Measured properties

In the laboratory, Al1.996Fe0.004SiO5 (Pnnm, 300 to 1273 K) shows a linear thermal expansion coefficient of 8.5 10⁻⁶/K.